* spinel cadmium chromium sulfide in Fd-3m: B3LYP theoretical least direct gap 2.44 eV
* AgCr4NiSe8 in F-43m: PET-OMat-S (machine-learned potential) lowest optical phonon at the zone centre (negative if imaginary) 83.53 cm⁻¹
* HfTi4N4 in C2/m, (101) facet: r2SCAN work function 3.01 eV
* Sn2S3Te in Pm: optPBE-vdW volume 27.2 Å³/atom
* TaON in I41md, holes: r2SCAN+SOC Seebeck coefficient at 600 K (doping 1e+18 per cm³) 594 μV/K, Seebeck coefficient at 600 K (doping 1e+19 per cm³) 397 μV/K, Seebeck coefficient at 600 K (doping 1e+20 per cm³) 209 μV/K, Seebeck coefficient at 600 K (doping 1e+21 per cm³) 96 μV/K
* zinc sulfide in P3m1, +3.6% shear strain between [0001] and [1-100]: HSE06 theoretical band gap 3.35 eV; vs experiment: unstrained ZnS (F-43m): band gap 3.7 eV (295 K, optical transmission)
* LaPt6Ge3Si in P-6m2: r2SCAN mean Bader basin volume (La) 19.6 Å³, mean Bader basin volume (Pt) 19.0 Å³, mean Bader basin volume (Ge) 13.5 Å³, mean Bader basin volume (Si) 9.3 Å³
* ErHCl in R-3m: r2SCAN+rVV10 percent change of axes for 1 percent of volume (a) 0.15, percent change of axes for 1 percent of volume (c) 0.70
* La4Ir2F in Fd-3m: r2SCAN volume 28.9 Å³/atom
* AgRuF7 in P21/c: r2SCAN energy above hull 0.0 meV/atom, cohesive energy 3.46 eV/atom, density 4.40 g/cm³
* CaPb2O2Cl2 in C2/m: r2SCAN+rVV10 volume 22.2 Å³/atom
* BaMg2Cu2 in I4/mmm, +0.75% uniaxial strain along [001]: HSE06 density of states within about 0.2 eV of the Fermi level 0.461 states/eV per atom, energy relative to the unstrained cell 0.061 meV/atom, uniaxial stress, positive in tension 0.211 GPa